First-principles data

Compound; Space group; System; experimental value; Functional; Remark; Result
MgB9N; R-3m; -; -; r2SCAN + spin-orbit coupling; -; "intrinsic a-axis conductivity normalised by the relaxation time τ at 900 K 9e-05 ×10¹⁸ per Ω m s; undoped electrical conductivity over relaxation time along the c axis at 900 K 0.00012 ×10¹⁸ per Ω m s"
CsRbAlF₆ (cesium rubidium aluminum fluoride); P3m1, No. 156; -; -; r²SCAN; -; volume per atom 16.9 Å3/atom
Sr₂NiHfS₅ (strontium nickel hafnium sulfide); Cmc2₁, No. 36; -; -; HSE06; -; "calculated direct band gap 1.41 eV; calculated electronic band gap Eg with SOC included 1.30 eV"
ordered ZnSe₀.₇₅S₀.₂₅; R3m, No. 160; temperature: 600, bands: hse06, doping: 19; -; Boltzmann transport with scattering in proportion to the density of states (r2SCAN's bands fitted to HSE06's, with spin-orbit coupling); -; "Seebeck coefficient at 600 K and an electron concentration of 10¹⁹ cm⁻³ (scattering rate proportional to the DOS) -118 μV K⁻¹; thermoelectric power for 10¹⁹ holes/cm³ at 600 K in the DOS scattering model 271 μV K⁻¹"
intermetallic HfFeNi₆; P4/mmm, No. 123; -; -; r²SCAN; -; "near-Fermi-level density of states (DOS, window half-width ≈ 0.2 eV) 0.530 states/eV per atom; spin polarisation near the Fermi level -64.50 %; largest atomic spin magnetic moment 3.269 μB"
PaCm₄O₁₀; I4/mmm, No. 139; -; -; r²SCAN; -; heat of formation -3.37 eV per atom
melt-quenched amorphous Si₀.₆₁La₀.₃B₀.₀₉O₁.₈₀₅; -; -; -; r2SCAN+rVV10; a learned potential made the glass; density d 3.73 g/cc
Sr₂LaRuO₆ (strontium lanthanum ruthenium oxide); P2₁/c, No. 14; -; -; r²SCAN; -; "stiffness coefficient c11 192 GPa; stiffness coefficient c12 125 GPa; stiffness coefficient c13 85.4 GPa; stiffness coefficient c22 204 GPa; stiffness coefficient c23 79.4 GPa; stiffness coefficient c33 231 GPa"
Ba₂InTaS₆ (barium indium tantalum sulfide); P2₁/c, No. 14; -; -; r2SCAN+rVV10; -; "average partial charge on barium by Bader partitioning 1.52 e; average partial charge on indium by Bader partitioning 1.48 e; average partial charge on tantalum by Bader partitioning 2.24 e; average partial charge on sulfur by Bader partitioning -1.13 e"
intermetallic In₁₂Ga₂Sn₅; C2/m, No. 12; -; -; r²SCAN; -; "Fermi-level DOS projected onto In 5s orbitals (per eV per In atom) 0.13; Fermi-level DOS projected onto In 5p orbitals (per eV per In atom) 0.32; Fermi-level DOS projected onto Ga 4s orbitals (per eV per Ga atom) 0.096; Fermi-level DOS projected onto Ga 4p orbitals (per eV per Ga atom) 0.27; Fermi-level DOS projected onto Sn 5s orbitals (per eV per Sn atom) 0.083; Fermi-level DOS projected onto Sn 5p orbitals (per eV per Sn atom) 0.42"
Cu2Ag3In4; C2/m; -; -; r²SCAN; -; worst-axis resistivity scaling figure of merit ρ0 × λ 16.7 ×10⁻¹⁶ Ω m²
Hf₄GaN₂ (hafnium gallium nitride); Cmcm, No. 63; -; -; r²SCAN; -; heat of formation -1.30 eV per atom
copper(I) dicyanamide; Cmcm, No. 63; -; -; r2SCAN+rVV10; -; "energy above the ground-state hull 346 meV per atom; E_coh 5.33 eV per atom; ρ_calc 2.83 g/cc"
Sr₂NbO₃N(001) surface; Cmcm, No. 63; terminated by half a layer of ON, with Sr₂NbO₂ beneath, from the bulk band edges; -; r²SCAN; -; E_vac − E_VBM 4.93 eV
Al8Sn; I4/mmm; -; -; PBEsol; -; calculated electronic band gap 0.00 eV
intermetallic Sc₂Hf₆Zr; C2/m, No. 12; -; -; r²SCAN; -; "magnitude of e²qQ/h at the Zr site 31.2 MHz; maximum zirconium nuclear quadrupole resonance (NQR) frequency 8.77 MHz"
YMn₂Si₂ (yttrium manganese silicide); I4/mmm, No. 139; -; ordered moment = 2.4 μB (for Mn, 80 K, neutron powder diffraction); PBEsol; -; "near-Fermi-level density of states (DOS, window half-width ≈ 0.2 eV) 0.533 states/eV per atom; spin polarisation near the Fermi level -7.75 %; largest atomic spin magnetic moment 1.697 μB"
CsHSO4; P21/c; -; -; r²SCAN; -; "m*_DOS (electrons) 0.50 m0; conduction-band effective DOS at room temperature 8.8e+18 per cm³; CB1–CB2 separation 1.35 eV; hole eff. mass 41 m0; hole DOS mass mdh 21 m0; Nv at room temperature 2.3e+21 per cm³"
intermetallic MgCr₂Pd₈; C2/m, No. 12; -; -; r²SCAN; -; "stiffness coefficient c11 249 GPa; stiffness coefficient c12 130 GPa; stiffness coefficient c13 86.9 GPa; stiffness coefficient c22 206 GPa; stiffness coefficient c23 129 GPa; stiffness coefficient c33 247 GPa"
zinc telluride; Cmcm, No. 63; -; -; r2SCAN + spin-orbit coupling; The undoped crystal's own electrons and holes change the coefficient by 10 μV/K or more up to 10²¹ per cm³ at 300 K, up to 10²¹ at 600 K and up to 10²¹ at 900 K, and the second set's often at heavier doping and lower temperature too. Those values hang on the overlap, and on giving electrons and holes the same relaxation time. r2SCAN can close a real gap; "intrinsic a-axis conductivity normalised by the relaxation time τ at room temperature 360 ×10¹⁸ per Ω m s; intrinsic a-axis conductivity normalised by the relaxation time τ at 600 K 360 ×10¹⁸ per Ω m s; intrinsic a-axis conductivity normalised by the relaxation time τ at 900 K 360 ×10¹⁸ per Ω m s; undoped electrical conductivity over relaxation time along the b axis at room temperature 140 ×10¹⁸ per Ω m s; undoped electrical conductivity over relaxation time along the b axis at 600 K 140 ×10¹⁸ per Ω m s; undoped electrical conductivity over relaxation time along the b axis at 900 K 140 ×10¹⁸ per Ω m s"
LaPb₃O (lanthanum lead oxide); P4/nmm, No. 129; (001) surface; -; r²SCAN; -; surface energy σ 0.17 J/m2
RbCuBr₆ (rubidium copper bromide); P-1, No. 2; -; -; r2SCAN+rVV10 shifted to the HSE06 gap; -; "refractive index n (λ → ∞) 3.16; high-frequency dielectric constant ε∞ 9.96; RI at 589 nm 2.38; long-wavelength Δn 2.470; double refraction for 589 nm light 1.345; direct absorption edge (α = 1 μm⁻¹) 0.94 eV"
Ta₅Nb₆Sb (tantalum niobium antimonide); Immm, No. 71; -; -; r²SCAN; -; "free-carrier plasma frequency 4.19 eV; vF,rms 3.26 ×10⁵ m/s; interconnect figure of merit ρλ 9.95 ×10⁻¹⁶ Ω m²; lowest free-carrier plasma energy 3.37 eV; largest principal value of ωp 5.04 eV; best-axis ρλ 7.24 ×10⁻¹⁶ Ω m²"
C₂N₂Se; Cmce, No. 64; at 2 GPa; -; r2SCAN+D3(BJ); without LO-TO splitting; maximum zone-center phonon frequency (no LO-TO splitting) 2273 cm^-1
Zn₃CoN (zinc cobalt nitride); P4/mmm, No. 123; -; -; r²SCAN; -; total magnetic moment per atom 0.18 μ_B/atom
RbGaSi3O8; P-1; -; -; r²SCAN; -; "energy above the ground-state hull 0.0 meV per atom; E_coh 5.90 eV per atom; ρ_calc 3.19 g/cc"
C₆H₁₈N₈O₆Te₂; P-1, No. 2; -; -; rVV10; without LO-TO splitting; maximum zone-center phonon frequency (no LO-TO splitting) 3421 cm^-1
Sc₃SbTe₂; Immm, No. 71; -; -; PBEsol; -; lowest optical-branch frequency at the BZ center (negative for an imaginary mode) 44.61 cm^-1
CsHoCoSe3; Cmcm; -; -; r2SCAN+rVV10; -; "phonon cutoff frequency 255 cm^-1; maximum longitudinal phonon frequency at the Gamma point 255 cm^-1; mean vibrational frequency 126 cm^-1; first-moment Debye temperature 241 K; width of the largest phonon bandgap 0 cm^-1; zero-point energy (ZPE) 23.4 meV per atom"
intermetallic PtNi₄; I4/m, No. 87; -; -; v2-sregTM; -; calculated electronic band gap 0.00 eV
AgAu₃Br₃I; Cm, No. 8; -; -; r²SCAN; -; average distance from the Au site to its 4 nearest neighbors 2.724 Å
ZB indium phosphide; -; Mg_In-C_P complex; -; HSE06; "the host may rearrange around C_P–Mg_In(+2); shallow levels aren't counted"; maximum stable defect charge q 2 e